Calculated properties

Calculations on Ba4Ti11O26 (P1) with r²SCANh yield an ε(0) of 37.5.
Calculations on LaCuO<sub>2</sub> (P6<sub>3</sub>/mmc, hexagonal) with r2SCAN yield an ε(0) of 12.2.
With r2SCAN, we obtain for Sc3IrO6 (R-3) an ε(0) of 14.0.
With r²SCAN and r²SCAN+rVV10, we obtain for KLaSiSe<sub>4</sub> (P2<sub>1</sub>, monoclinic) an ε(0) of 10.6.
With PBEsol, we obtain for MgZn<sub>4</sub>SSe<sub>4</sub> (R3m, rhombohedral) (at 4.5 GPa) an ε(0) of 8.9.
With r2SCAN, we obtain for CsK<sub>3</sub>H<sub>4</sub> (I4/mmm, tetragonal) (+2.4% biaxial strain in the (001) plane) an ε(0) of 14.4.
With PBEsol, we obtain for CaFe2O4-type SrIn<sub>2</sub>O<sub>4</sub> (+0.8% biaxial strain in the (001) plane) an ε(0) of 15.2. Experiment gives unstrained SrIn2O4 (Pnma) a static permittivity of 12.3 (polycrystal, 96.5% dense, microwave dielectric measurement).
With r²SCAN+U and HSE06, we obtain for SrCrSn(PO<sub>4</sub>)<sub>3</sub> (R-3, rhombohedral) an ε(0) of 9.2.
Calculations on Ge (P43212) (-1.5% biaxial strain in the (001) plane) with PBEsol (remark: doubtful) yield an ε(0) of 36.6. In experiments on Ge (Fd-3m), the static permittivity is 16 (n-type).
Calculations on InVO<sub>4</sub>-V with r2SCAN yield an ε(0) of 29.7.
With r2SCAN, we obtain for Ba<sub>3</sub>Hf<sub>2</sub>TiO<sub>9</sub> (P-3m1, trigonal) an ε(0) of 63.9.
With PBEsol, we obtain for Cu<sub>4</sub>TaNb<sub>3</sub>O<sub>12</sub> (C2, monoclinic) (remark: doubtful) an ε(0) of 17.1.
With r²SCAN and HSE06, we obtain for AgAuF5 (P-1) an ε(0) of 5.5.
Calculations on pyrochlore In<sub>2</sub>Ge<sub>2</sub>O<sub>7</sub> with r2SCAN yield an ε(0) of 19.8.
Calculations on GdMoO4Br (P-1) with r²SCAN and HSE06 yield an ε(0) of 10.4.
With PBEsol, we obtain for CsRbCu<sub>2</sub>BrCl<sub>3</sub> (Cm, monoclinic) an ε(0) of 7.9.